As measured, TlBr (Pm-3m) has a static permittivity of 30.6 (290 K). When CsCl-type TlBr in Pm-3m is calculated with r2SCAN, the static dielectric constant is 56.
When KGaSe$_{2}$ in #15 (+2.4% biaxial strain in the (001) plane) is calculated with PBEsol, the static dielectric constant is 9.
We ran r²SCAN+D4 on BiAsO$_{3}$ in #4 and found that its static dielectric constant is 16.
We ran r2SCAN on Rb2SnCl6 in R-3 and found that its static dielectric constant is 6.
When Sm$_{5}$TaMoO$_{12}$ in #5 is calculated with r2SCAN, the static dielectric constant is 16.
When Ba$_{4}$Li$_{3}$AgP$_{4}$ in #44 is calculated with r2SCAN (remark: doubtful), the static dielectric constant is 23.
We ran r2SCAN on RbGeIO6 in P312 and found that its static dielectric constant is 7.
When Ag$_{3}$TaTe$_{4}$ in #215 is calculated with r²SCAN and r²SCAN+rVV10, the static dielectric constant is 7.
Experimentally, KZnF3 (Pm-3m) has a static permittivity of 8.6 (single crystal, infrared reflectivity at room temperature). We ran r2SCAN on perovskite KZnF$_{3}$ and found that its static dielectric constant is 8.
When CsSrH$_{2}$F in #123 (at 1.5 GPa) is calculated with r2SCAN, the static dielectric constant is 13.
We ran r2SCAN on Cd$_{2}$Zn$_{3}$S$_{4}$Se in #119 (on the lattice of Mg2Zn3S4Se) and found that its static dielectric constant is 9.
We ran r2SCAN on Ho$_{2}$Ge$_{2}$O$_{7}$ pyrogermanate and found that its static dielectric constant is 11.